DFT-r2SCAN predicts that tetragonal SrAu2Ge2 (I4/mmm, tetragonal) has a convex hull distance ΔE_hull of 0.0 meV atom⁻¹, a cohesive energy of the solid of 3.79 eV/atom, a DOS at the Fermi level of 0.30 per eV per atom, a γ_bare of 3.55 mJ/(mol K²), a density of 9.70 g/cm3 and an E_form (SOC) of -0.521 eV/atom. Measurements on SrAu2Ge2 (I4/mmm) find a density of 9.89 g/cm³ (ThCr2Si2 type, X-ray density, X-ray diffraction). r2SCAN+rVV10 gives glassy hafnium silicon niobium oxide (Hf0.58Si0.25Nb0.17O2.085) (remark: a learned potential made the glass) a vibrational entropy (300 K) of 2.26 k_B per atom and a ZPE of 77.3 meV atom⁻¹. DFT-r2SCAN predicts that YRuRhSn (F-43m) has a convex hull distance ΔE_hull of 76 meV atom⁻¹, a cohesive energy of the solid of 5.42 eV/atom, a DOS at the Fermi level of 0.11 per eV per atom, a γ_bare of 1.00 mJ/(mol K²), a density of 9.62 g/cm3 and an E_form (SOC) of -0.634 eV/atom. PBEsol+DMFT predicts that tetragonal DyRuAsO (P4/nmm, tetragonal) (on the lattice of LaRuAsO) has a Sommerfeld coefficient of 2.880 mJ/(mol K²). PBEsol+DMFT gives trigonal CoPdNi4 (P3m1, trigonal) (+1.2% uniaxial strain along [11-20]) a Sommerfeld coefficient of 115.50 mJ/(mol K²). DFT-r2SCAN predicts that Sc4Ge2O (I4/mmm) has a bulk modulus without zero-point or thermal effects of 102 GPa, a 0 K bulk modulus of 100 GPa, a 300 K bulk modulus of 96 GPa, a heat capacity C_p at 300 K of 164.5 J/(mol K), a mass-specific heat capacity at 300 K of 0.482 kJ/(kg K) and an electronic contribution to the heat capacity of 2.8 J/(mol K). DFT-PBEsol predicts that orthorhombic TaZrC2 (Pmmn, orthorhombic) has a lowest zone-center optical phonon frequency (negative if imaginary) of 120.2 cm^-1, a mean linear thermal expansivity at 300 K of 5.541 ppm/K, a heat-capacity-weighted average of the mode Grüneisen parameters at 300 K of 1.814, a C_p at 300 K of 75.52 J/(mol K) and an entropy at 298.15 K of 74.48 J/(mol K). r2SCAN, harmonic, at constant volume predicts that Zr6Pb2O (P4/mnc) has a lattice specific heat at 298 K in the harmonic approximation (r2SCAN) of 211.5 J/(mol K). DFT-r2SCAN gives RhPdZn4 (C2/m) a convex hull distance ΔE_hull of 64 meV atom⁻¹, a cohesive energy of the solid of 2.96 eV/atom, a DOS at the Fermi level of 0.29 per eV per atom, a γ_bare of 4.14 mJ/(mol K²) and a density of 9.49 g/cm3. r2SCAN+rVV10 predicts that tetragonal Ga4GeSb2Te (I-42m, tetragonal) has a C_V,m at 50 K of 72.0 J/(mol K), a C_V,m at 100 K of 135.2 J/(mol K), a C_V,m at 200 K of 178.4 J/(mol K), a C_V,m at 298 K of 189.6 J/(mol K), a C_V,m at 600 K of 196.8 J/(mol K) and a C_V,m at 1000 K of 198.4 J/(mol K). PBEsol+DMFT gives Mn4GaGe3 (R3) a Sommerfeld coefficient of 84.16 mJ/(mol K²). DFT-r2SCAN predicts that monoclinic EuZr(AsO4)2 (C2/m, monoclinic) has a convex hull distance ΔE_hull of 75 meV atom⁻¹, a cohesive energy of the solid of 5.37 eV/atom, a DOS at the Fermi level of 0.16 per eV per atom, a γ_bare of 4.4 mJ/(mol K²) and a density of 4.85 g/cm3. DFT-r2SCAN predicts that RhPtB (Fdd2) has a convex hull distance ΔE_hull of 31 meV atom⁻¹, a cohesive energy of the solid of 6.11 eV/atom, a DOS at the Fermi level of 0.47 per eV per atom, a γ_bare of 3.30 mJ/(mol K²), a density of 13.97 g/cm3 and an E_form (SOC) of -0.327 eV/atom. PBEsol+DMFT predicts that orthorhombic ordered W0.5Mo0.5IrCo2 (Amm2, orthorhombic) has a Sommerfeld coefficient of 13.796 mJ/(mol K²). DFT-r2SCAN gives cubic tricopper silicide (Cu3Si) (Fm-3m, cubic) a convex hull distance ΔE_hull of 69 meV atom⁻¹, a cohesive energy of the solid of 4.09 eV/atom, a DOS at the Fermi level of 0.21 per eV per atom, a γ_bare of 2.00 mJ/(mol K²) and a density of 7.77 g/cm3. r2SCAN+rVV10 gives monoclinic MnGeSe4 (P2/m, monoclinic) a vibrational entropy at 50 K of 22.2 J/(mol K), a vibrational entropy at 100 K of 72.6 J/(mol K), a vibrational entropy at 200 K of 154.2 J/(mol K), a vibrational entropy at 298 K of 209.4 J/(mol K), a vibrational entropy at 600 K of 310.8 J/(mol K) and a vibrational entropy at 1000 K of 387.0 J/(mol K). r2SCAN+U predicts that tetragonal Sr2TiTaO6 (P4/mmm, tetragonal) has a DOS at the Fermi level of 0.13 per eV per atom, a γ_bare of 3.1 mJ/(mol K²), a density of 6.55 g/cm3 and an E_form (SOC) of -3.379 eV/atom. DFT-r2SCAN predicts that FeB-type manganese monoboride (MnB) (Pnma, orthorhombic) has a vibrational entropy at 50 K of 0.4 J/(mol K), a vibrational entropy at 100 K of 3.4 J/(mol K), a vibrational entropy at 200 K of 15.0 J/(mol K), a vibrational entropy at 298 K of 26.8 J/(mol K), a vibrational entropy at 600 K of 55.2 J/(mol K) and a vibrational entropy at 1000 K of 79.0 J/(mol K). Measurements on MnB (Pnma) find a standard entropy of 32.4 J/(mol K) (298 K). r2SCAN+rVV10 gives rhombohedral Na5Ce3Te8 (R-3m, rhombohedral) a convex hull distance ΔE_hull of 41 meV atom⁻¹, a cohesive energy of the solid of 3.77 eV/atom, a DOS at the Fermi level of 0.70 per eV per atom, a γ_bare of 26.4 mJ/(mol K²), a density of 5.00 g/cm3 and an E_form (SOC) of -1.350 eV/atom. PBEsol+DMFT gives monoclinic WMo2IrO8 (P2/m, monoclinic) a Sommerfeld coefficient of 30.19 mJ/(mol K²). r2SCAN+rVV10 predicts that rhombohedral PdPtTe3 (R-3m, rhombohedral) has a convex hull distance ΔE_hull of 13 meV atom⁻¹, a cohesive energy of the solid of 4.01 eV/atom, a DOS at the Fermi level of 0.31 per eV per atom, a γ_bare of 3.65 mJ/(mol K²), a density of 9.55 g/cm3 and an E_form (SOC) of -0.374 eV/atom. r2SCAN+rVV10 predicts that rhombohedral BiNi2Te2 (R-3m, rhombohedral) has a convex hull distance ΔE_hull of 117 meV atom⁻¹, a cohesive energy of the solid of 3.55 eV/atom, a DOS at the Fermi level of 0.70 per eV per atom, a γ_bare of 8.20 mJ/(mol K²), a density of 8.82 g/cm3 and an E_form (SOC) of -0.050 eV/atom. PBEsol+DMFT predicts that tetragonal LaRuSi (P4/nmm, tetragonal) has a Sommerfeld coefficient of 5.250 mJ/(mol K²). PET-OMAD-S (machine-learned potential) gives YTlS2 (C2/m) a mean linear thermal expansivity at 300 K of 21.56 ppm/K, a heat-capacity-weighted average of the mode Grüneisen parameters at 300 K of 2.062, a C_p at 300 K of 98.36 J/(mol K) and an entropy at 298.15 K of 158.52 J/(mol K). DFT-r2SCAN gives Sr2Pd4CuGe3 (P-4m2) a convex hull distance ΔE_hull of 18 meV atom⁻¹, a cohesive energy of the solid of 4.19 eV/atom, a DOS at the Fermi level of 0.47 per eV per atom, a γ_bare of 11.1 mJ/(mol K²) and a density of 7.54 g/cm3. DFT-r2SCAN predicts that tetragonal CeCoIn5 (P4/mmm, tetragonal) has a convex hull distance ΔE_hull of 0.0 meV atom⁻¹, a cohesive energy of the solid of 3.29 eV/atom, a DOS at the Fermi level of 0.47 per eV per atom, a γ_bare of 7.70 mJ/(mol K²) and a density of 7.98 g/cm3. In the lab, CeCoIn5 (P4/mmm) shows a Sommerfeld coefficient of 300.3 mJ/(mol K²) (roughly, rising to about 1,000 when cooled further in a field, at 2.3 K). DFT-r2SCAN gives trigonal Ta3W2Mo4 (P-3m1, trigonal) a convex hull distance ΔE_hull of 33 meV atom⁻¹, a cohesive energy of the solid of 7.06 eV/atom, a DOS at the Fermi level of 0.40 per eV per atom, a γ_bare of 8.46 mJ/(mol K²), a density of 14.63 g/cm3 and an E_form (SOC) of -0.138 eV/atom. PBEsol+DMFT predicts that monoclinic NiLi2CuO4 (P2/m, monoclinic) has a Sommerfeld coefficient of 27.512 mJ/(mol K²). r2SCAN+rVV10 gives monoclinic La4IrPSe2 (P2/m, monoclinic) a convex hull distance ΔE_hull of 48 meV atom⁻¹, a cohesive energy of the solid of 5.96 eV/atom, a DOS at the Fermi level of 0.77 per eV per atom, a γ_bare of 14.48 mJ/(mol K²), a density of 6.96 g/cm3 and an E_form (SOC) of -1.771 eV/atom. PBEsol+DMFT gives cubic ordered Hf0.25Ti0.75P (Pm-3m, cubic) a Sommerfeld coefficient of 3.508 mJ/(mol K²). DFT-r2SCAN gives Ni3Rh8 (C2/m) a convex hull distance ΔE_hull of 40 meV atom⁻¹, a cohesive energy of the solid of 5.19 eV/atom, a DOS at the Fermi level of 1.23 per eV per atom, a γ_bare of 32.0 mJ/(mol K²) and a density of 11.56 g/cm3. DFT-r2SCAN predicts that orthorhombic Ca2Ni3Si2 (Pmma, orthorhombic) has a convex hull distance ΔE_hull of 8 meV atom⁻¹, a cohesive energy of the solid of 4.48 eV/atom, a DOS at the Fermi level of 0.58 per eV per atom, a γ_bare of 9.52 mJ/(mol K²) and a density of 4.31 g/cm3.